rhombohedral YInSe2 (space group R-3m), start: r²SCAN
functional: GW (G0W0@r2SCAN)
calculated VBM–CBM gap: 1.7 eV

Nd6CdSi2S14 (space group P3)
functional: DFT-r2SCAN
remark: 4f levels left out
calculated VBM–CBM gap: 2.1 eV

monoclinic LiRhP2O7 (space group P21)
functional: DFT-HSE06
calculated VBM–CBM gap: 3.6 eV

tetragonal Co5Zn2GaB2 (space group P4/mbm)
functional: DFT-r2SCAN
calculated VBM–CBM gap: 0.0 eV

orthorhombic In3GaN4 (space group Pmn21)
functional: DFT-HSE06
calculated VBM–CBM gap: 1.2 eV

monoclinic KTl2OsBr8 (space group P2/m)
functional: DFT-HSE06
calculated VBM–CBM gap: 0.3 eV

cubic NiP4F12 (space group I-43m)
functional: r2SCAN+rVV10
calculated VBM–CBM gap: 5.2 eV

orthorhombic CuPtPSe2 (space group Cmc21)
functional: DFT-HSE06
calculated VBM–CBM gap: 0.1 eV

orthorhombic HfV2N2 (space group Immm)
functional: DFT-HSE06
calculated VBM–CBM gap: 0.0 eV

cubic LaMgAgZn (space group F-43m)
functional: DFT-r2SCAN
calculated VBM–CBM gap: 0.0 eV

NbO2F (space group Cc)
functional: r2SCAN+D3(BJ)
calculated VBM–CBM gap: 2.9 eV
experiment: NbO2F (alloy, Pm-3m): band gap = 3.2 eV

hexagonal RbCsY2Se4 (space group P-6m2)
functional: DD-PBE0
calculated VBM–CBM gap: 3.2 eV